In experiments on TmVO4 (I41/amd), the band gap is 3.7 eV (optical measurement). TmVO4 [I41/amd] was studied in HSE06 hybrid DFT (remark: 4f levels left out), where its theoretical band gap equals 4.5 eV.
BeGa$_{2}$O$_{4}$ [Pnma] was studied in r2SCAN+U, where its theoretical band gap equals 4.3 eV.
MgCl$_{2}$·H$_{2}$O [Pnma] was studied in HSE06 hybrid DFT, where its theoretical band gap equals 7.1 eV.
Within HSE06 hybrid DFT, Er2Sn2O7 [Fd-3m] (remark: 4f levels left out) is found to have a theoretical band gap of 4.6 eV.
Sn2GeTe3 [P3m1] was studied in HSE06 hybrid DFT, where its theoretical band gap equals 0.5 eV.
RbTh$_{2}$(PO$_{4}$)$_{3}$ [C2/c] was studied in r2SCAN meta-GGA, where its theoretical band gap equals 5.3 eV.
CrRh$_{3}$Se$_{4}$ [P$\bar{4}$3m] was studied in HSE06 hybrid DFT, where its theoretical band gap equals 0.0 eV.
Ag2CdZrO4 [I-4] was studied in HSE06 hybrid DFT, where its theoretical band gap equals 1.8 eV.
CsNa(SH)2 [I4/m] was studied in HSE06 hybrid DFT, where its theoretical band gap equals 4.4 eV.
Sn$_{2}$PbS$_{2}$I$_{2}$ [C2/m] was studied in HISS, where its theoretical band gap equals 2.1 eV.
Within DFT (PBEsol), CuZnVO4 [Cmcm] is found to have a theoretical band gap of 1.4 eV.
Within r2SCAN meta-GGA, SrGaSn [P6$_{3}$/mmc] is found to have a theoretical band gap of 0.0 eV.
Within r2SCAN+rVV10, TlUBr$_{6}$ [Cc] is found to have a theoretical band gap of 1.5 eV.
In$_{2}$S [P6$_{3}$/mmc] was studied in HSE06 hybrid DFT, where its theoretical band gap equals 0.0 eV.
TiZrTaSe$_{6}$ [P3m1] ((0001) plane strained biaxially by +0.75%) was studied in optB88-vdW, where its theoretical band gap equals 0.0 eV.
CaNbO$_{4}$ [P2$_{1}$/c] was studied in HSEsol, where its theoretical band gap equals 3.8 eV.